First-principles data

Within HSE06, AlGaN2 in Pmc21 is found to have a calculated min. direct gap of 4.388 eV. Within HSE12, Li₂CdSiS₂Se₂ in Cc (biaxially strained by +1.5% in the (001) plane) is found to have a calculated min. direct gap of 3.235 eV. Within DD-r²SCANH, CaSWO6 in P3 is found to have a calculated min. direct gap of 5.780 eV. Within HSE06, Lu₃CuO₆ in P-1 (uniaxial strain ε = -3% along [010]) is found to have a calculated min. direct gap of 2.263 eV. Within LDA, NbSBr2 in C2 is found to have a calculated min. direct gap of 0.676 eV. Within HSE06+D3(BJ), niobium(V) oxide (Nb₂O₅) in Pmmn is found to have a calculated min. direct gap of 4.617 eV. In experiments on Nb2O5 (orthorhombic T-phase, Pbam), the band gap is 3.42 eV (powder, UV-vis spectroscopy). Within PBEsol, La₂NiCdO₆ in R-3 is found to have a calculated min. direct gap of 1.214 eV. CaB2S4 in I4/m was studied in RS-DDH, where its calculated min. direct gap equals 4.270 eV. Within GLLB-SC, BaCaMgTe3 in Cmcm (+1.5% biaxial strain in the (100) plane) is found to have a calculated min. direct gap of 3.316 eV. BaCa2CdSi2O8 in P-3m1 was studied in HSE06, where its calculated min. direct gap equals 5.752 eV. Within DD-RSH-CAM, hafnium tungstate (HfW₂O₈) in P-3m1 is found to have a calculated min. direct gap of 6.637 eV. Within r²SCAN, iron trigallide (FeGa₃) in P4₂/mnm ([100], [001] shear strain component = +2.25%) is found to have a calculated min. direct gap of 0.892 eV. Ga2SeTe2 in Imm2 was studied in HISS, where its calculated min. direct gap equals 2.312 eV. Experimentally, Ga2SeTe2 (defect zincblende with ordered vacancy planes, F-43m) has a band gap of 1.22 eV (optical transmission and reflectance). ordered Ga₀.₈₇₅Al₀.₁₂₅Se in P3m1 was studied in DD-RSH-CAM, where its calculated min. direct gap equals 2.289 eV. MgGeP₂O₈ in C2/m was studied in MVS, where its calculated min. direct gap equals 4.909 eV. ordered Mg₀.₅Zn₀.₅Se₀.₇₅Te₀.₂₅ in Pm was studied in HSE06, where its calculated min. direct gap equals 2.410 eV.